Calculated properties

Te (space group P3121), -0.5% uniaxial strain along [0001] | PBEsol+D3 (remark: doubtful: it relaxed to a cell whose proportions differ from the given one's by over 8%) | atomic volume 30.9 Å³ per atom; vs expt.: unstrained Te (P3121): volume 34.00 Å³/atom (diffraction)
Cu₂S (copper(I) sulfide) (space group Imm2) | r2SCAN meta-GGA | optical reflectivity R at 450 nm 39 % | optical reflectivity R at 550 nm 34 % | optical reflectivity R at 633 nm 31 % | optical reflectivity R at 650 nm 31 %
ordered MgSi₀.₅Ge₀.₅O₃ (space group P1), under uniaxial strain of +1.5% in the [001] direction | r2SCAN meta-GGA | longest Mg–X distance (X = first-shell neighbor) 2.330 Å | average strain perpendicular to the loading direction -0.950 %
TiTa₂NbS₈ (space group P2/m) | HSE06+D3(BJ) | atomic volume 17.9 Å³ per atom
In₇GeIrO₈ (space group F4̄3m), T = 300 K | r2SCAN meta-GGA | lattice heat conductivity 5.5 W m-1 K-1 | isotopically pure lattice thermal conductivity 5.5 W m-1 K-1 | lattice thermal conductivity κL for 100 nm grains 3.0 W m-1 K-1 | lattice contribution to the thermal diffusivity 2.5 mm²/s | CV 2.25 MJ/(m³ K) | heat-capacity-weighted relative anharmonic linewidth (% of phonon frequency) 3.5
rock salt tantalum carbide | PET-MAD-S 1.6 (machine-learned potential) | longitudinal sound velocity vl (polycrystalline) 5.544 km/s | aggregate shear-wave velocity VS 3.124 km/s | elastic Debye temperature θD 463.9 K; vs expt.: Debye temperature 573 K (from elastic constants, per gram-atom of alloy)
ordered Hf₂In₂.₅Al₀.₅ (space group P4/m) | r2SCAN meta-GGA | electric field gradient Vzz at Hf 13.3 ×10²¹ V/m² | EFG asymmetry parameter η at the Hf site 0.91 | unsigned quadrupole coupling constant (QCC) of Hf 1084 MHz | highest pure quadrupole resonance frequency of hafnium 212 MHz | electric field gradient Vzz at Al 4.05 ×10²¹ V/m² | EFG asymmetry parameter η at the Al site 0.00
CsCl-type ZrZn(100) slab | r2SCAN meta-GGA | surface energy σ 1.99 J m-2